Computed values

Calculations on tetragonal AgGaSe2(101) on top of tetragonal AgAlSe2(101) with HSE (remark: not checked against measurements) yield a valence offset (film less substrate) of 0.26 eV and a conduction offset (film less substrate) of -0.65 eV.

With r2SCAN with HSE06 band edges, we obtain for Cd-site Er (Er_Cd) in SnCd2GeP4 (space group I-4) (on the 2c site with fractional coordinates (0, 0.5, 0.25)) (remark: 4f levels left out) a transition level above valence band (+1/0) of 1.39 eV and a transition level below conduction band (+1/0) of 0.01 eV.

With GGA-PBEsol, we obtain for rock-salt PbS (ε_biax = -1% in the (111) plane) a lattice constant a of 5.885 Å, a density of 7.799 g/cm³, a mean distance to the nearest neighbour of 2.943 Å, a shortest distance from S to its first shell of neighbours of 2.943 Å, a longest distance from S to its first shell of neighbours of 2.943 Å and a strain normal to the (111) plane of 1.085 %. Measurements on unstrained PbS (Fm-3m) find a = 5.918 Å (150 K, diffraction). Measurements on unstrained PbS (galena, Fm-3m) find a density of 7.597 g/cm³ (298 K).

With r2SCAN+U, we obtain for Cr and Zr on each other's sites in ZrCrF6 (space group I4/mmm) (charge: 0) an energy to exchange two nearby atoms of 2.44 eV.

With r2SCAN+U+rVV10, we obtain for Co(H2SeO3)2Cl2·2H2O (space group P2_1/c) a mean electron effective mass of 18.00 m_e.

Calculations on Tb2Ni2Zn (space group Immm) with r²SCAN yield a density of 9.16 g/cm³, an energy above competing phases of -14 meV/atom and a states at Fermi level of 0.57 per eV per atom.

Calculations on CoMn3V2Ge2 (space group R3m) with r²SCAN yield a formation energy of -0.18 eV/atom.

Calculations on the Pt7Mg3 (100) surface (space group C2/m) (13.9 Å thick film) with HSE yield a density of states within about 0.2 eV of the Fermi level of 0.475 states/eV per atom.

With r2SCAN+rVV10, we obtain for RhPt2S6 (space group C2/m) a colour CIELAB (L*) of 68, a colour CIELAB (a*) of 2, a colour CIELAB (b*) of -4 and a colour CIELAB (C*) of 5.

With r2SCAN with spin-orbit coupling, we obtain for orthorhombic BiSbSe3 a share of Rashba's pattern in the conduction edge's spins in r2SCAN of 0.00 % and a valley splitting of the valence edge in r2SCAN of 0.000 meV.

Calculations on GeV4S8 (space group I-4m2) with r2SCAN shifted to the HSE06 gap yield a direct absorption at 589 nm of 10 per μm and an efficiency of an ideal solar cell 0.5 μm thick by direct absorption of 27.7 %.

Calculations on IrBa2O4 (space group I4/mmm) (ε_biax = +0.5% in the (110) plane) with LAK yield a density of states within about 0.2 eV of the Fermi level of 0.509 states/eV per atom.

With r2SCAN+rVV10, we obtain for vacancy-ordered double perovskite Rb2TeCl6 (space group Fm-3m) a vibrational free energy (50 K) of 21 meV/atom, a vibrational free energy (100 K) of 13 meV/atom, a vibrational free energy (200 K) of -17 meV/atom, a vibrational free energy (298 K) of -58 meV/atom, a vibrational free energy (600 K) of -228 meV/atom and a vibrational free energy (1000 K) of -512 meV/atom.

Calculations on Si-site Nb (Nb_Si) in orthorhombic BeSiN2 (on 1 of 8 sublattice sites) with optB88-vdW yield a computed widest gap near the Fermi level of 3.011 eV and a computed gap between filled and empty levels of 0.221 eV.

With r²SCAN, we obtain for HfRh2Ba3O9 (space group P-3m1) a mean spins with what they induce (Rh) of 1 μB.

Calculations on Cs2SeF2Cl4 (space group I4/mmm) with DD-PBE0 yield a computed widest gap near the Fermi level of 4.988 eV and a computed gap between filled and empty levels of 4.988 eV.